Simulation summary

At the r²SCAN+rVV10 level, GeH4 (space group I-43m) shows a magnetization M of 0.00 μB per atom.

Measurements on Bi (R-3m) find a shear modulus of 12 GPa (cast), a Young's modulus of 32.5 GPa (polycrystal, 298 K), a C11 of 63.5 GPa (single crystal, 300 K), a C12 of 24.7 GPa (trigonal, single crystal, 293 K, ultrasonic), a C13 of 24.5 GPa (single crystal, 300 K) and a C33 of 38.1 GPa (301 K). According to DFT (PBEsol), rhombohedral Bi (space group R-3m) has a Voigt–Reuss–Hill shear modulus of 14.60 GPa, an aggregate Young's modulus Y (VRH) of 38.93 GPa, an elastic constant C11 of 77.07 GPa, an elastic constant C12 of 30.35 GPa, an elastic constant C13 of 27.31 GPa and an elastic constant C33 of 43.22 GPa.

At the PET-OMAD-S (machine-learned potential) level, N3 Ti1 Zr2 (space group I4/mmm, #139) (remark: without LO-TO splitting) shows an ω_max(Γ) of 616 cm^-1.

When Ge (Fd-3m) is measured, the Knoop hardness is 780 kgf/mm², or 7.65 GPa (diamond, 300 K), the longitudinal speed of sound is 5.18 km/s (293 K), the transverse speed of sound is 3.26 km/s and the Debye temperature is 370 K (diamond, 0 K). At the MACE-MPA-0 (machine-learned potential) level, Ge shows an empirically predicted hardness H_V of 6.403 GPa, a polycrystalline longitudinal sound velocity of 5.019 km s⁻¹, a polycrystalline transverse sound velocity of 2.867 km s⁻¹ and a Debye temperature from elastic wave velocities of 331.7 K.

At the DFT (PBEsol) level, Ag1 Bi2 Na1 P4 Se12 (space group P1, #1) (remark: doubtful) shows a m_e* of 0.99 m_0.

At the PBEsol+DMFT at 600 K with a fixed double counting level, TiMnAs (space group P4/nmm) (double counting: fixed, kelvin: 600) shows a proportion of states on the magnetic ions at the poorer edge of the DMFT band gap, defined as 0 if the gap is absent or set by a broad band of 0.0 %.

According to HSE06 hybrid DFT, Cs3TlF6 (space group P21/c) has a calculated electronic band gap of 5.69 eV.

At the r2SCAN meta-GGA level, C2 Cr1 Sc1 (space group P63/mmc, #194) shows a density of 4.83 g cm⁻³, an atomisation energy per atom of 6.07 eV per atom and a density of states at the Fermi energy of 0.37 per eV per atom.

According to r²SCAN+rVV10, for the best-conducting or the mean polarisation, KCuP (space group P63/mmc) has a photon energy at which the interband ε_2 reaches 1 for the best-conducting or the mean polarization of 0.74 eV and a lowest plasmon energy for the most conductive or the average polarisation of 2.24 eV.

At the DFT (PBEsol) level, In3 Se2 Ta1 (space group P-6m2, #187) shows a density of 7.95 g cm⁻³ and a density of states at the Fermi energy of 0.34 per eV per atom.

Measurements on TiAl3 (D0_22, I4/mmm) find a density of 3.369 g/cm³. According to DFT (PBE), TiAl3 (space group P63/mmc) has a density of 3.37 g cm⁻³, an E_compound − E_competing phases of 85 meV atom⁻¹, an atomisation energy per atom of 4.21 eV per atom and a density of states at the Fermi energy of 0.62 per eV per atom.

In the lab, MgF2 (P42/mnm) shows a band gap of 12.0 eV. At the LAK level, tetragonal MgF2 shows a calculated direct band gap of 7.872 eV.